Simulation summary

Quantum ESPRESSO (PBE, charged gate) gives F|Si3|H at +1.5% strain with 17×10¹² holes per cm² a Stark shift of the band gap of 28 meV and a CET of 1.77 nm. DFT-PBE predicts that PbCuF6 in P-1 has a total magnetic moment per atom of 0.12 Bohr magnetons per atom. r2SCAN+rVV10 gives silver monoiodide in #194 a calculated direct gap Eg^dir of 1.55 eV. Measurements on AgI (wurtzite, P63mc) find a band gap of 2.8 eV (300 K). SevenNet-0 (machine-learned potential) gives NbNCl in #31 an arithmetic mean of the Voigt and Reuss shear moduli of 6.76 GPa, an aggregate Young's modulus Y (VRH) of 16.97 GPa, a Poisson's ratio (Hill) of 0.255, a longitudinal sound velocity vl (polycrystalline) of 2.442 km s⁻¹, a transverse elastic wave velocity in the polycrystal of 1.400 km s⁻¹ and an elastic Debye temperature θD of 163.2 K. rev-vdW-DF2 predicts that Ba2Cu3O4Br2 in #139 has a density of 5.05 g cm⁻³, a signed distance to the hull of all other phases (positive above) of 10 meV/atom and a density of states at the Fermi energy of 0.25 per eV per atom. DFT (r2SCAN) predicts that SrV2O6 in C2/m has a bulk elastic modulus of 40 GPa. HSE06@PBE gives YSbO4 in #13 a calculated electronic band gap of 4.22 eV. DFT (r2SCAN) predicts that Ti36Al20N21 in #164 has a formation energy of -1.31 eV atom⁻¹. PET-OMat-S+D3(BJ) (machine-learned potential) predicts that the (0001) surface of β-trisilicon tetranitride (4.4 Å film) has a surface energy σ of 3.19 J/m^2. Experiment gives Si3N4 (phase not stated) a mean surface energy of 1.8 J/m² (clean powder surface). DFT (r2SCAN) gives Cs2ZnPdF6 in #225 a formation energy of -2.44 eV atom⁻¹. DFT (r2SCAN) predicts that LuFe3Co2 in #191 has a density of 9.10 g cm⁻³, a signed distance to the hull of all other phases (positive above) of 51 meV/atom, a cohesive energy of 4.77 eV atom⁻¹ and a density of states at the Fermi energy of 0.39 per eV per atom. DFT (r2SCAN) predicts that thallium pyrovanadate in #166 has a total magnetic moment per atom of 0.00 Bohr magnetons per atom. DFT (LDA) gives Ga3AlO6 in #8 (-1.5% biaxial strain in the (001) plane) a calculated electronic band gap of 2.70 eV. In experiments on Al0.5Ga1.5O3 (alloy, monoclinic beta, C2/m), the band gap is 5.15 eV (film, XPS energy loss onset). DFT-PBE gives VRh2Zn in Fm-3m a V/N of 13.7 Å^3/atom. DFT (LDA) predicts that tin monoarsenide in #107 has a V/N of 23.6 Å^3/atom. hybrid DFT (HSE06) gives NaLi2P in #225 a calculated direct gap Eg^dir of 3.21 eV. hybrid DFT (HSE06) gives scotlandite (lead sulphite) a calculated direct gap Eg^dir of 4.44 eV. r2SCAN+rVV10 predicts that Bi2O2Te in I4/mmm has a formation energy of -1.02 eV atom⁻¹. DFT (r2SCAN) predicts that BaMnSi in #129 has a maximum on-site magnetic moment of 3.93 Bohr magnetons, a saturation magnetic polarisation Js of 0.00 T, a magnitude of the spin polarisation of the Fermi-level density of states of 0.0 % and a lowest energy among non-FM spin configurations, referenced to FM of -223 meV per magnetic atom. GLLB-SC gives indium monophosphide a calculated minimum direct band gap of 1.465 eV. In the lab, it shows a band gap of 1.34 eV (zinc blende, 300 K). r2SCAN+rVV10, averaged at 300 K predicts that Ag4I3Cl in #221 has a direction-averaged hole mass of 0.45 m_0. DFT (r2SCAN) predicts that InCr3S6 in #148 has a maximum on-site magnetic moment of 2.77 Bohr magnetons, a saturation magnetic polarisation Js of 0.00 T and a lowest energy among non-FM spin configurations, referenced to FM of -3 meV per magnetic atom. DFT-PBE gives LuSI in #59 a calculated direct gap Eg^dir of 2.65 eV. r2SCAN+rVV10 gives PdTl4I2 in #139 a total magnetic moment per atom of 0.00 Bohr magnetons per atom.